Computed values

Experiment gives BaFeO3 (cubic perovskite, Pm-3m) a saturation moment per atom of 0.7 μB (powder, in a saturating field, magnetisation). We ran DFT (r2SCAN) on 12R-BaFeO3 (remark: the magnetic order is undecided) and found that its magnetic moment per atom is 0.30 μ_B/atom.

When rhombohedral Au3In3P4 (R3m, rhombohedral) is calculated with r²SCAN+rVV10, the volumetric mass density is 7.75 g/cc, the energy above the convex hull of competing phases is 257 meV/atom and the atomization energy per atom is 3.34 eV per atom.

When orthorhombic CaAuSi (Imm2, orthorhombic) is calculated with DFT (r2SCAN), the volumetric mass density is 7.33 g/cc, the energy above the convex hull of competing phases is -9 meV/atom, the atomization energy per atom is 4.14 eV per atom and the density of states at the Fermi level is 0.29 per eV per atom.

When tetragonal CaMnO2 (P42/mmc, tetragonal) (double counting: following, kelvin: 600) is calculated with PBEsol+DMFT at 600 K, paramagnetic, the paramagnetic bandgap E_g calculated with DMFT is 4.2 eV, the maximum persistent local moment μ_loc (one Cartesian component, paramagnetic DMFT) is 4.9 μB and the max. local √⟨m_z²⟩ (DMFT) is 4.87 μB.

We ran r²SCAN+U on trigonal Mn2FeO6 (P3, trigonal) and found that its ΔE_f is -1.60 eV per atom.

We ran DFT (r2SCAN) on tetragonal Fe2SbO6 (P42nm, tetragonal) and found that its magnetic moment per atom is 0.00 μ_B/atom.

When Ti2AlC MAX phase (P63/mmc, hexagonal) (under biaxial strain of -2% in the (0001) plane) is calculated with DFT-PBEsol, the lattice strain Δd/d_0 of the (0001) planes is 0.942 %.

We ran DFT-PBE on tetragonal HgZn2SSe2 (I-4m2, tetragonal) and found that its Debye temperature Θ_D from the average sound velocity is 224.5 K.

We ran DFT-PBEsol on cubic AcRu4P12 (Im-3, cubic) and found that its PBEsol orientation-averaged coefficient of linear thermal expansion α at 300 K in the full quasiharmonic approximation is 6.3 ×10⁻⁶ K⁻¹ and its magnitude ratio of negative to positive mode contributions to the CTE at 300 K (PBEsol) is 0.0 %.

In the lab, unstrained Au2S (Pn-3m) shows a volume of 21.09 Å³/atom (diffraction). When cubic Au2S (Pn-3m, cubic) (under biaxial strain of -1% in the (001) plane) is calculated with MACE-MPA-0 (machine-learned potential), the mean atomic volume is 25.1 Å^3/atom.

When L12 Ni3Ge (at p = 8 GPa) is calculated with SevenNet-0 (machine-learned potential), the lowest zone-centre optic mode frequency (negative when imaginary) is 148.6 1/cm.

We ran SevenNet-0 (machine-learned potential) on tetragonal HfZrN2 (P4/nmm, tetragonal) and found that its mean atomic volume is 12.0 Å^3/atom.

We ran DFT-PBE on tetragonal Lu2Ga2AlN5 (I4mm, tetragonal) and found that its harmonic mean of the directional hole effective masses is 0.354 m_0.

When trigonal Mg3Sb2 (uniaxial strain ∥ [11-20]: +1%) is calculated with DFT-PBEsol, the lowest zone-centre optic mode frequency (negative when imaginary) is 73.71 1/cm.

We ran r²SCAN+D4 on a neutral Te vacancy defect (VTe) (site 1 of 3) in trigonal ZnCd5Te6 (P31m, trigonal) (supercell of 36 atoms) and found that its computed maximum gap around the Fermi energy is 1.410 eV and its computed E_gap (HOMO-LUMO) is 1.410 eV.

We ran rev-vdW-DF2 on tetragonal TaRuRhCu (P4mm, tetragonal) and found that its density of states N(E) averaged over approximately E_F ± 0.2 eV is 0.442 states/eV per atom and its Fermi velocity averaged over the Fermi surface is 3.897 10⁵ m/s.

When orthorhombic NaAu3S2 (Ibam, orthorhombic) is calculated with r²SCAN+rVV10, the volumetric mass density is 8.35 g/cc, the energy above the convex hull of competing phases is 5 meV/atom and the atomization energy per atom is 3.52 eV per atom.

When rock salt SrS (Fm-3m, cubic) (under biaxial strain of +1.5% in the (001) plane) is calculated with DFT-PBE (remark: doubtful), the average electron effective mass is 0.42 m_0.

When tetragonal LaPt2BeSi (P4/nmm, tetragonal) is calculated with DFT-PBE, the volumetric mass density is 10.69 g/cc, the energy above the convex hull of competing phases is 50 meV/atom, the atomization energy per atom is 5.65 eV per atom and the density of states at the Fermi level is 0.68 per eV per atom.

When half-Heusler LiAlSi (under biaxial strain of +2% in the (110) plane) is calculated with DFT-PBEsol, the strain energy is 6.293 meV/atom and the avg. in-plane stress (+ = tension) is 2.874 GPa.

We ran G0W0 with spin-orbit coupling on triclinic TlCd2Se3 (P1, triclinic) and found that its computed bandgap is 2.03 eV.

When orthorhombic Sr2PtGaGe2 (Fmmm, orthorhombic) is calculated with r²SCAN+rVV10, from the Fermi surface, the average unscreened plasma frequency is 3.65 eV.

When orthorhombic SrMgHF3 (Cmc21, orthorhombic) is calculated with hybrid DFT (HSE06), the ε_s is 10.5.

We ran DFT (r2SCAN) on Y6Rh3Si5 (Cm) and found that its mean atomic volume is 20.4 Å^3/atom.